Experimentally, unstrained ZnS (zinc blende, F-43m) has a density of 4.1 g/cm³ (average for mineral). GGA-PBEsol predicts that cubic zinc sulfide (-1% biaxial strain in the (001) plane) has a density of 4.258 g/cm³, a mean distance to the nearest neighbour of 2.311 Å, a shortest distance from S to its first shell of neighbours of 2.311 Å and a longest distance from S to its first shell of neighbours of 2.311 Å. r2SCAN+rVV10 predicts that Au2TlSeBr [#11] has a density of 9.06 g/cm³, an energy above competing phases of 128 meV/atom and a cohesive energy of 3.12 eV/atom. r²SCAN predicts that Cd2B5O9At·H2O [#1] has a density of 5.02 g/cm³. r2SCAN+U predicts that MgBa4O5 [#87] has a density of 5.78 g/cm³. r2SCAN+rVV10 gives TaAg2NaS4 [#121] a density of 4.71 g/cm³, an energy above competing phases of 25 meV/atom and a cohesive energy of 4.30 eV/atom. rev-vdW-DF2 gives AsHBr2 [Cmc21] a density of 3.98 g/cm³. As measured, Ir3Nb (Pm-3m) has a density of 18.8 g/cm³ (L12) and a = 3.893 Å (diffraction). GGA-PBEsol predicts that Ir3Nb [#221] has a density of 19.01 g/cm³, a mean distance to the nearest neighbour of 2.745 Å, a lattice constant a of 3.881 Å and a mean distance from the Nb site to its 12 nearest neighbours of 2.745 Å. r²SCAN gives Os2Ru4Nd3P6 [#139] a density of 9.22 g/cm³, an energy above competing phases of 24 meV/atom and a states at Fermi level of 0.39 per eV per atom. r²SCAN gives ReNb2Ti [#216] a density of 10.60 g/cm³, a cohesive energy of 6.46 eV/atom and a states at Fermi level of 1.11 per eV per atom. r²SCAN predicts that PbSnTe2 [R3m] has a density of 7.12 g/cm³, an energy above competing phases of 5 meV/atom and a cohesive energy of 3.03 eV/atom. r²SCAN gives Cs3H3S2 [#38] a density of 3.52 g/cm³, an energy above competing phases of 69 meV/atom and a cohesive energy of 2.61 eV/atom. r2SCAN+rVV10 gives Al2PtMn2 [#65] a density of 8.38 g/cm³, a cohesive energy of 4.69 eV/atom and a states at Fermi level of 0.423 per eV per atom. r2SCAN+rVV10 predicts that IrCs4SbCl12 [#123] has a density of 4.01 g/cm³, an energy above competing phases of -12 meV/atom, a cohesive energy of 3.26 eV/atom and a states at Fermi level of 0.37 per eV per atom. r2SCAN+U gives MoYCaO4 [#91] a density of 4.69 g/cm³ and an energy above competing phases of 40 meV/atom. GGA-PBE gives TbPdTl [P-62m] a density of 11.42 g/cm³, an energy above competing phases of 4 meV/atom and a states at Fermi level of 0.88 per eV per atom. r2SCAN+rVV10 predicts that PbNa [#166] has a density of 6.92 g/cm³, an energy above competing phases of 40 meV/atom, a cohesive energy of 2.33 eV/atom and a states at Fermi level of 0.10 per eV per atom.